According to r2SCAN meta-GGA, L1₂-ordered Pt3Ag (at 600 K) (remark: metallic, and in good metals electrons carry most of the heat; by r2SCAN, their part is 82 W/(m K) at 300 K; the lattice part leaves out scattering by electrons, so may be too high) has a lattice thermal conductivity of 2.5 W/(m K), an isotopically pure lattice thermal conductivity of 2.5 W/(m K), a lattice thermal conductivity in 100 nm grains of 2.2 W/(m K), a lattice thermal diffusivity of 0.96 mm²/s, an isochoric heat capacity of 2.63 MJ/(m³ K) and a heat capacity weighted anharmonic linewidth percent of frequency of 4.1.

According to r2SCAN meta-GGA, Sc7BCl12 (R3) (at 600 K) has a lattice thermal conductivity of 1.1 W/(m K), an isotopically pure lattice thermal conductivity of 1.2 W/(m K), a lattice thermal conductivity in 100 nm grains of 0.99 W/(m K), a lattice thermal diffusivity of 0.63 mm²/s, an isochoric heat capacity of 1.83 MJ/(m³ K) and a heat capacity weighted anharmonic linewidth percent of frequency of 4.0.

According to r2SCAN meta-GGA, LiCdBO3 (No. 2) (at 300 K) has a lattice thermal conductivity (a) of 6.0 W/(m K), a lattice thermal conductivity (b) of 7.1 W/(m K) and a lattice thermal conductivity (c) of 5.3 W/(m K).

According to r²SCAN+rVV10, CuInGeSe4 (No. 82) (at 600 K) has a lattice thermal conductivity (a) of 1.8 W/(m K), a lattice thermal conductivity (b) of 1.8 W/(m K) and a lattice thermal conductivity (c) of 2.8 W/(m K).

According to r2SCAN meta-GGA, Au3ScO6 (No. 2) (at 300 K) has a lattice thermal conductivity of 10 W/(m K), an isotopically pure lattice thermal conductivity of 10 W/(m K), a lattice thermal conductivity in 100 nm grains of 6.8 W/(m K), a lattice thermal diffusivity of 4.4 mm²/s, an isochoric heat capacity of 2.33 MJ/(m³ K) and a heat capacity weighted anharmonic linewidth percent of frequency of 1.5.

At the r²SCAN+U level, MnFeTi2O6 (No. 1) (at 600 K) shows a lattice thermal conductivity of 3.9 W/(m K), an isotopically pure lattice thermal conductivity of 3.9 W/(m K), a lattice thermal conductivity in 100 nm grains of 3.1 W/(m K), a lattice thermal diffusivity of 1.1 mm²/s, an isochoric heat capacity of 3.57 MJ/(m³ K) and a heat capacity weighted anharmonic linewidth percent of frequency of 5.8.

At the r²SCAN+rVV10 level, Rb2Te5 (No. 12) (at 300 K) shows a lattice thermal conductivity of 0.75 W/(m K), an isotopically pure lattice thermal conductivity of 0.75 W/(m K), a lattice thermal conductivity in 100 nm grains of 0.65 W/(m K), a lattice thermal diffusivity of 0.71 mm²/s, an isochoric heat capacity of 1.05 MJ/(m³ K) and a heat capacity weighted anharmonic linewidth percent of frequency of 4.1.

According to r2SCAN meta-GGA, Na4BeAlSi4O12Cl (No. 82) (at 600 K) has a lattice thermal conductivity (a) of 2.1 W/(m K), a lattice thermal conductivity (b) of 2.1 W/(m K) and a lattice thermal conductivity (c) of 1.9 W/(m K).

At the r²SCAN+rVV10 level, CaMn2Bi2 (No. 164) (at 300 K) shows a lattice thermal conductivity (a) of 4.7 W/(m K), a lattice thermal conductivity (b) of 4.7 W/(m K) and a lattice thermal conductivity (c) of 4.5 W/(m K).

At the r2SCAN meta-GGA level, NaScP2S6 (No. 43) (at 300 K) shows a lattice thermal conductivity of 1.2 W/(m K), an isotopically pure lattice thermal conductivity of 1.2 W/(m K), a lattice thermal conductivity in 100 nm grains of 0.95 W/(m K), a lattice thermal diffusivity of 0.84 mm²/s, an isochoric heat capacity of 1.39 MJ/(m³ K) and a heat capacity weighted anharmonic linewidth percent of frequency of 3.0.

According to r²SCAN+rVV10, TaSe3 (No. 11) (at 600 K) (remark: metallic, and in good metals electrons carry most of the heat; the lattice part leaves out scattering by electrons, so may be too high) has a lattice thermal conductivity of 3.2 W/(m K), an isotopically pure lattice thermal conductivity of 3.2 W/(m K), a lattice thermal conductivity in 100 nm grains of 2.2 W/(m K), a lattice thermal diffusivity of 1.7 mm²/s, an isochoric heat capacity of 1.87 MJ/(m³ K) and a heat capacity weighted anharmonic linewidth percent of frequency of 1.9.

According to r2SCAN meta-GGA, half-Heusler ZrIrSb (at 300 K) has a lattice thermal conductivity of 20 W/(m K), an isotopically pure lattice thermal conductivity of 20 W/(m K), a lattice thermal conductivity in 100 nm grains of 11 W/(m K), a lattice thermal diffusivity of 10 mm²/s, an isochoric heat capacity of 1.86 MJ/(m³ K) and a heat capacity weighted anharmonic linewidth percent of frequency of 0.31. When it is measured, the thermal conductivity is 9.3 W/(m K) (polycrystal, 97% dense, 300 K, laser flash).